Simulation summary

Within r²SCAN+U+rVV10, V3MgI8 in #12 is found to have an E_f of -0.9 eV atom⁻¹. TaTi6SiC4 in #187 was studied in r²SCAN, where its volume equals 12 Å3/atom. Within r²SCAN+rVV10, Bi4ZrSc3 in #65 is found to have a Sc 3d partial density of states at the Fermi level per eV per Sc atom of 0.42, a Zr 4d partial density of states at the Fermi level per eV per Zr atom of 1.07, a Bi 6s partial density of states at the Fermi level per eV per Bi atom of 0.004 and a Bi 6p partial density of states at the Fermi level per eV per Bi atom of 0.096. Ca2LiSiN3 in #14 (at 600 kelvin) was studied in r²SCAN, where its phonon frequency below which 50% of the heat is carried for a grain size of 100 nm equals 75 cm^-1 and its phonon frequency below which 90% of the heat is carried for a grain size of 100 nm equals 353 cm^-1. Within r²SCAN, BeNa2SiO4 in #82 is found to have a volume of 10 Å3/atom. As measured, BeNa2SiO4 (Pca21) has a volume of 10.51 Å³/atom (diffraction). Within vdW-DF3-opt1, Pt2Si in #225 is found to have an E_f of -0.7 eV atom⁻¹. As measured, Pt2Si (I4/mmm) has a formation enthalpy of -190 kJ/mol (298.15 K, calorimetry). GaB3As3Bi in P3m1 was studied in B3LYP, where its calculated minimum direct band gap equals 0.997 eV. Within r²SCAN, GaZn2Ni3 in #123 is found to have an avg. Bader vol. (Ni) of 12.0 Å^3, an avg. Bader vol. (Zn) of 11.3 Å^3 and an avg. Bader vol. (Ga) of 11.5 Å^3. Within r²SCAN, the Si_{Al}-H_{i} associate in alpha-Al2O3 is found to have a transition level ε(2+/0) measured from the VBM of 4.16 eV and a transition level ε(0/−) measured from the VBM of 5.62 eV. V_{B} in MoPr2B2O9 in #2 (2i site, fractional coordinates 0.24, 0.75, 0.84, growth regime where this defect forms most readily) was studied in r²SCAN with HSE06 band edges (remark: further charges may be stable), where its energy of formation for net charge +3 with the electron chemical potential at the VBM equals 1.81 eV, its energy of formation for net charge +2 with the electron chemical potential at the VBM equals 1.59 eV, its energy of formation for net charge +1 with the electron chemical potential at the VBM equals 2.42 eV, its energy of formation for net charge 0 with the electron chemical potential at the VBM equals 4.26 eV, its energy of formation for net charge -1 with the electron chemical potential at the VBM equals 6.00 eV and its energy of formation for net charge -2 with the electron chemical potential at the VBM equals 9.41 eV. Within GGA-PBEsol, Ru5Mo2 in #166 is found to have a bulk elastic modulus of 314 GPa. Within r²SCAN, ZnPt2Ti in #59 is found to have a density of states at the Fermi level with spin-orbit coupling of 0.35 per eV per atom and a cohesive energy including spin-orbit coupling of 4.99 eV atom⁻¹.